Simulation summary

We ran DD-r2SCANH with spin-orbit coupling on cubic Cu3N (at the r2SCAN geometry) and found that its theoretical least direct gap is 1.30 eV. In the lab, Cu3N (Pm-3m) shows a smallest direct gap of 2.21 eV (film, deposited in pure N2 at 3.5 Pa, Tauc plot). We ran r2SCAN+rVV10 on CaNSr (space group No. 156) and found that its elastic constant (C11) is 89.8 GPa, its elastic constant (C12) is 26.3 GPa, its elastic constant (C13) is 4.4 GPa, its elastic constant (C33) is 55.4 GPa, its elastic constant (C44) is 1.6 GPa and its elastic constant (C14) is 1.2 GPa. We ran r2SCAN+rVV10 on Al(100) on top of Ge3N4(10-10) (remark: this method failed a lab check: work of separation) and found that its work of separation is 2.66 J/m². We ran PET-OMat-S (machine-learned potential) on N2SiTi4Zr (space group No. 187) (remark: without LO-TO splitting) and found that its highest zone-center phonon frequency is 567 cm⁻¹. When BiO3Sc (space group No. 62) is calculated with r2SCAN, the electrons per atom (filled shells, O 2p) is 5.0 and the band centre from the valence band top (filled shells, O 2p) is -2.49 eV. We ran r2SCAN on BaGe2In2 (space group No. 164) and found that its quadrupole coupling size (In) is 49.7 MHz, its highest NQR line (In) is 8.28 MHz, its field gradient Vzz (Ge) is -1.88 ×10²¹ V/m², its field gradient's asymmetry (Ge) is 0.00, its quadrupole coupling size (Ge) is 8.92 MHz and its highest NQR line (Ge) is 1.49 MHz. When Al5Cu3La2 (space group No. 72) is calculated with r2SCAN, the electrons per atom (filled shells, La 5d) is 2.3, the band centre from the Fermi level (filled shells, La 5d) is -1.99 eV, the electrons per atom (filled shells, La 4f) is 0.1, the band centre from the Fermi level (filled shells, La 4f) is -1.65 eV, the electrons per atom (filled shells, Cu 3d) is 9.7 and the band centre from the Fermi level (filled shells, Cu 3d) is -3.34 eV. We ran r2SCAN+SOC on ordered Y2In0.5Ga0.5N (space group No. 187) and found that its formation energy is -1.2 eV per atom. We ran r2SCAN on CsGe2Pd4Si (space group No. 123) and found that its net magnetic moment is 0.0 μB per atom. When O vacancy in Lu6WO12 (space group R-3) (site 18f at 0.03 0.22 0.4, in the growth that favours it most) is calculated with r2SCAN with HSE06 band edges (remark: further charges may be stable), the formation energy with Fermi level in mid gap is 0.02 eV. When interstitial H in CuZn2AlTe4 (space group I-42m) (in the growth that favours it most) is calculated with r2SCAN+rVV10 with HSE06 band edges, the formation energy with Fermi level at valence band top (charge +1) is 1.25 eV, the formation energy with Fermi level at valence band top (charge -1) is 2.81 eV, the formation energy with Fermi level at valence band top (charge -2) is 5.83 eV and the formation energy with Fermi level at valence band top (charge -3) is 8.10 eV. When Ni2Fe2Co2Pd (space group Cm) (R3m order with 25% unlike pairs) is calculated with r2SCAN, the net magnetic moment is 1.6 μB per atom. We ran r2SCAN on AgPdAuO4 (space group Imma) and found that its mean Bader basin volume (Ag) is 19.9 Å³, its mean Bader basin volume (Pd) is 11.1 Å³, its mean Bader basin volume (Au) is 17.1 Å³ and its mean Bader basin volume (O) is 11.3 Å³. We ran r2SCAN on C3Dy2O9 (space group No. 199) and found that its distance to the next valence band is 0.00 eV. When AlCa2Rh2 (space group No. 71) is calculated with r2SCAN, the mean interband ε2 from 800 to 2500 nm is 15. We ran MACE-MPA-0 (machine-learned potential) on Mo2Ta3V (space group No. 123) (remark: without LO-TO splitting) and found that its highest zone-center phonon frequency is 221 cm⁻¹. We ran PBEsol on AlRh3Y2 (space group No. 166) and found that its theoretical band gap is 0.0 eV. When Cl6GeMgPb (space group No. 163) is calculated with r2SCAN+rVV10, the mean Bader basin volume (Pb) is 24.4 Å³, the mean Bader basin volume (Mg) is 5.5 Å³, the mean Bader basin volume (Ge) is 16.1 Å³ and the mean Bader basin volume (Cl) is 31.3 Å³. We ran r2SCAN+rVV10 on ZrCl4 (space group P21212) and found that its formation energy is -2.1 eV per atom. When ZrCl4 (P2/c) is measured, the formation enthalpy is -980.5 kJ/mol (single crystal, 298 K). We ran r2SCAN on FLa3O8Si2 (space group No. 15) (600 K) and found that its lattice thermal conductivity (a) is 1.3 W/(m K), its lattice thermal conductivity (b) is 1.4 W/(m K) and its lattice thermal conductivity (c) is 1.6 W/(m K). We ran r2SCAN + SOC on CB electrons in H6Li2N3Rb (space group No. 63) and found that its highest power factor over relaxation time (300 K) is 2.9 ×10¹⁰ W/(m K² s), its highest power factor over relaxation time (600 K) is 8.0 ×10¹⁰ W/(m K² s) and its highest power factor over relaxation time (900 K) is 14 ×10¹⁰ W/(m K² s). We ran r2SCAN on Pt9ScV2 (space group No. 123) and found that its sizes of spin moments (with spin-orbit coupling, V) is 1.57 μB and its net spin moment (with spin-orbit coupling) is 2.40 μB per formula unit. When BaIrO3 (space group No. 194) is calculated with r2SCAN, the unscreened plasma energy of free electrons is 2.79 eV, the least unscreened plasma energy over polarisations is 0.85 eV, the lowest plasmon is 1.92 eV, the interband onset is 3.55 eV, the width of clear window above plasmon is 1.63 eV and the sunlight absorbed by an opaque piece is 72 %. When BaGe3Pd5 (space group No. 63) is calculated with r2SCAN, the resistivity times mean free path along worst axis is 28.6 ×10⁻¹⁶ Ω m². We ran r2SCAN on ClEuO3Ti (space group No. 12) (600 K) and found that its lattice thermal conductivity (a) is 2.1 W/(m K), its lattice thermal conductivity (b) is 2.9 W/(m K) and its lattice thermal conductivity (c) is 1.2 W/(m K). We ran HSE06 on beta-Ag2Te (space group No. 14) and found that its theoretical band gap with spin-orbit coupling is 0.00 eV. In experiments on it, the band gap is 0.06 eV. When CFeO3 (space group No. 15) is calculated with r2SCAN+U, the density is 3.93 g/cm³. When CFeO3 (calcite type, R-3c) is measured, the density is 3.96 g/cm³. We ran r2SCAN on Nb2NiRu (space group No. 123) and found that its lowest optical phonon at the zone centre (negative if imaginary) is 125.2 cm⁻¹. When AgS2Tm (space group No. 109) is calculated with r2SCAN, the electronic permittivity is 6.85, the refractive index is 2.62, the birefringence is 0.130, the reflectance below the gap is 0.200 and the electronic polarisability is 13.4 Å³ per formula unit. When MnPd8V2 (space group No. 12) is calculated with PBEsol (remark: doubtful; without LO-TO splitting), the highest zone-center phonon frequency is 238 cm⁻¹. We ran r2SCAN+rVV10 on BiCa3Te4 (space group No. 139) and found that its absorption of a small sphere in water (400 to 700 nm) is 5.0 μm²/μm³ and its absorption of a small sphere in water (700 to 1350 nm) is 27 μm²/μm³. We ran HSE06 on S2TeZn3 (space group No. 9) and found that its theoretical band gap is 2.6 eV.